Within DFT-PBEsol, GaB$_{2}$N$_{2}$P [No. 119] is found to have a lowest optical phonon at the zone centre (negative if imaginary) of 221.7 cm⁻¹.
Within MACE-MPA-0 (machine-learned potential), AlGa$_{2}$As$_{3}$ [No. 156] (+2% uniaxial strain along [11-20]) is found to have a lowest optical phonon at the zone centre (negative if imaginary) of 52.61 cm⁻¹.
Within DFT-PBEsol, fluorite CaF$_{2}$ is found to have a lowest optical phonon at the zone centre (negative if imaginary) of 254.0 cm⁻¹, a mean lattice thermal conductivity at 300 K of 9.521 W/(m K) and a mean lattice thermal conductivity at 300 K with a single isotope of each element of 9.569 W/(m K). As measured, CaF2 (Fm-3m) has a thermal conductivity of 9.7 W/(m K) (295 K, two-strip method).
cubic TiC (+0.8% biaxial strain in the (110) plane) was studied in DFT-r2SCAN, where its lowest optical phonon at the zone centre (negative if imaginary) equals 488.5 cm⁻¹.